Simulation summary

At the r²SCAN+rVV10 with HSE06 band edges level, a GeS/BiOI heterobilayer shows an Ec(GeS) - Ec(BiOI) of 1.67 eV.

At the DFT (r2SCAN) level, OZr3 (R-3c) shows a volume per atom of 18 Å3/atom. Measurements on OZr3 (R-3c) find a volume of 17.83 Å³/atom (diffraction).

At the r²SCAN+U level, Ba3FeF9 (Pnma) shows an electron effective mass me* along the b direction of 30 m0.

At the DFT (r2SCAN) level, BMgPd2Pt (P4/mmm) shows a plasma frequency ωp of 4.71 eV, a square root of the mean-square Fermi velocity of 4.92 ×10⁵ m/s, a ρλ of 11.7 ×10⁻¹⁶ Ω m², a lowest Drude plasma frequency of 4.68 eV, a maximum Drude plasma frequency of 4.73 eV and a resistivity–mean free path product along the best axis of 11.2 ×10⁻¹⁶ Ω m².

At the DFT (r2SCAN) level, HfAgAu2 (Pmmn) shows a CIELAB lightness L* of 77, a CIELAB a* of 4, a b* value of 3 and a colour coordinate C* (CIELAB) of 5.

According to r²SCAN+rVV10, KLiNbBr6 (C2/c) has a μ_0M_s of 0.041 T.

According to hybrid DFT (HSE06), F on O's site in SrCa(CO3)2 (Pmc21) (site 2b at 0.5 0.15 0.88) has a (+/0) level relative to the valence band maximum of 3.88 eV, a (+/0) level's depth below the conduction band minimum of 2.91 eV, a (0/-) level relative to the valence band maximum of 3.95 eV and a (0/-) level's depth below the conduction band minimum of 2.84 eV.

At the Slack's formula on r²SCAN's elastic constants level, F3OV (I41/a) shows a lattice thermal conductivity at 300 K from the Slack model of 0.8 W/(m K).

According to PBEsol+DMFT at 600 K with a fixed double counting, Al8Fe3LiPd4 (Pm-3m) (double counting: fixed, bands: pbesol, kelvin: 600) has a magnetic-ion contribution to the states at the poorer edge of the DMFT gap (0 if there is no gap or a wide band sets it) of 0.00 %.

At the DFT (r2SCAN) level, La3Pt4Ge4 (Immm) shows a crystal density of 10.5 g/cc.

At the r²SCAN+rVV10 level, a film of CuAlTe2 (110) [I-42d] on Cu2O (110) [Pn-3m] shows a closest atomic contact across the interface of 1.79 Å.

At the DFT (r2SCAN) level, Li8P2S (Immm) shows a principal EFG component Vzz at the P site of -1.44 ×10²¹ V/m², a ηQ(P) of 0.36, a principal EFG component Vzz at the S site of 2.29 ×10²¹ V/m², a ηQ(S) of 0.75, a magnitude of CQ(S) of 3.83 MHz and a max. NQR freq. (S) of 2.09 MHz.

At the r²SCAN+U level, NiO6Ta2 (P42/mnm) shows a principal EFG component Vzz at the Ni site of 0.97 ×10²¹ V/m², a ηQ(Ni) of 0.33, a magnitude of CQ(Ni) of 3.78 MHz, a max. NQR freq. (Ni) of 1.93 MHz, a principal EFG component Vzz at the Ta site of 8.83 ×10²¹ V/m² and a ηQ(Ta) of 0.90.

At the B3LYP level, OsAl2 (I4/mmm) shows an E_form of -0.8 eV/atom.

According to DFT (PBEsol), Cs2InSb (Amm2) has an E_form of -0.3 eV/atom.

According to r²SCAN + spin-orbit coupling, electrons in ZnGa2Te2S2 (P1) has a (S²σ/τ)_max at T = 300 K subject to abs(S) ≥ 100 μV/K of 8.4 ×10¹⁰ W/(m K² s).